Formation energy, by material and method

### S-MgCuAl2
| source | value | notes |
|---|---|---|
| expt. | -63.3 kJ/mol, or -0.164 eV per atom | formation enthalpy |
| expt. | -63.22 kJ/mol, or -0.1638 eV/atom | formation enthalpy |
| r2SCAN | -0.192 eV/atom | calculated |
| PBEsol | -0.185 eV/atom | calculated |
| MACE-MPA-0 (machine-learned potential) | -0.174 eV/atom | calculated |
| PBE | -0.188 eV/atom | calculated |
| PET-OMat-S (machine-learned potential) | -0.181 eV/atom | calculated |

### rock-salt SrO
| source | value | notes |
|---|---|---|
| expt. | -592 kJ/mol, or -3.068 eV/atom | formation enthalpy, NaCl type, 298 K |
| expt. | -592 kJ/mol, or -3.07 eV/atom | formation enthalpy, 298 K |
| expt. | -141.1 kcal/mol, or -3.059 eV/atom | formation enthalpy, NaCl type |
| PBEsol | -2.831 eV/atom | calculated |
| LDA | -3.108 eV/atom | calculated |
| HSE06 | -2.761 eV/atom | calculated |
| RPBE | -2.562 eV/atom | calculated |
| r2SCAN | -2.976 eV/atom | calculated |

### rock-salt RbF (Fm-3m)
| source | value | notes |
|---|---|---|
| expt. | -131.8 kcal/mol, or -2.858 eV/atom | formation enthalpy, 298 K |
| PBE | -2.649 eV/atom | calculated |
| PBEsol | -2.66 eV/atom | calculated |
| r2SCAN | -2.87 eV/atom | calculated |
| HSE06 | -2.727 eV/atom | calculated |
| LDA | -2.852 eV/atom | calculated |

### CeTe (Fm-3m)
| source | value | notes |
|---|---|---|
| expt. | -72 kcal/mol, or -1.56 eV/atom | formation enthalpy, 298 K |
| r2SCAN+rVV10 | -1.685 eV/atom | calculated |
| r2SCAN | -1.718 eV/atom | calculated |
| PBEsol | -1.305 eV/atom | calculated |
| SevenNet-0 (machine-learned potential) | -1.394 eV/atom | calculated |
| PBE | -1.381 eV/atom | calculated |

### rock-salt TbAs
| source | value | notes |
|---|---|---|
| expt. | -75 kcal/mol, or -1.63 eV/atom | formation enthalpy, NaCl structure |
| r2SCAN | -1.832 eV/atom | calculated |
| PBE | -1.547 eV/atom | calculated |
| r2SCAN+rVV10 | -1.845 eV/atom | calculated |

### PrNi5 (P6/mmm)
| source | value | notes |
|---|---|---|
| expt. | -161 kJ/mol, or -0.278 eV/atom | formation enthalpy, 298 K, aluminium solution calorimetry |
| expt. | -160.6 kJ/mol, or -0.2774 eV/atom | formation enthalpy, CaCu5 type |
| LDA | -0.254 eV/atom | calculated |
| r2SCAN+D4 | -0.211 eV/atom | calculated |
| vdW-DF3-opt2 | -0.286 eV/atom | calculated |
| PBEsol | -0.243 eV/atom | calculated |
| r2SCAN | -0.221 eV/atom | calculated |

### hexagonal MnSb
| source | value | notes |
|---|---|---|
| expt. | -27.2 kJ/mol, or -0.141 eV/atom | formation enthalpy, hexagonal, 298 K |
| expt. | -50 kJ/mol, or -0.26 eV/atom | formation enthalpy, 298 K, thermochemical tables |
| r2SCAN+rVV10 | -0.24 eV/atom | calculated |
| MACE-MPA-0 (machine-learned potential) | -0.062 eV/atom | calculated |
| SevenNet-0 (machine-learned potential) | -0.029 eV/atom | calculated |
| r2SCAN | -0.235 eV/atom | calculated |
| PBE | 0.006 eV/atom | calculated |

### cubic perovskite RbUO3
| source | value | notes |
|---|---|---|
| expt. | -1521 kJ/mol, or -3.153 eV/atom | formation enthalpy, 298.15 K, solution calorimetry |
| HSE06 | -3.139 eV/atom | calculated |
| r2SCAN+U | -3.158 eV/atom | calculated |
| PBE | -2.862 eV/atom | calculated |
| PBEsol | -2.862 eV/atom | calculated |
| r2SCAN | -3.181 eV/atom | calculated |

### CrI2 (Cmc21)
| source | value | notes |
|---|---|---|
| expt. | -159 kJ/mol, or -0.549 eV/atom | formation enthalpy, orthorhombic |
| PET-OMat-S+D3(BJ) (machine-learned potential) | -0.605 eV/atom | calculated |
| r2SCAN+U+rVV10 | -0.57 eV/atom | calculated |
| PBE+D3(BJ) | -0.612 eV/atom | calculated |
| r2SCAN+rVV10 | -0.593 eV/atom | calculated |

### D024 HfPt3 (P63/mmc)
| source | value | notes |
|---|---|---|
| expt. | -513 kJ/mol, or -1.33 eV/atom | formation enthalpy, 298 K |
| PBEsol | -1.097 eV/atom | calculated |
| PET-OMat-S (machine-learned potential) | -1.094 eV/atom | calculated |
| r2SCAN | -1.15 eV/atom | calculated |
| PBE | -1.073 eV/atom | calculated |

### NdBr3 (Cmcm)
| source | value | notes |
|---|---|---|
| expt. | -873.4 kJ/mol, or -2.263 eV/atom | formation enthalpy, powder, 298.15 K, solution calorimetry in HCl |
| expt. | -873 kJ/mol, or -2.26 eV/atom | formation enthalpy |
| r2SCAN+rVV10 | -2.178 eV/atom | calculated |

### CaMnO3 (Pnma)
| source | value | notes |
|---|---|---|
| expt. | -1238 kJ/mol, or -2.566 eV/atom | formation enthalpy, powder |
| PBE | -2.289 eV/atom | calculated |
| r2SCAN | -2.621 eV/atom | calculated |
| HSE06 | -2.295 eV/atom | calculated |
| r2SCAN+U+rVV10 | -2.562 eV/atom | calculated |
| LDA | -2.634 eV/atom | calculated |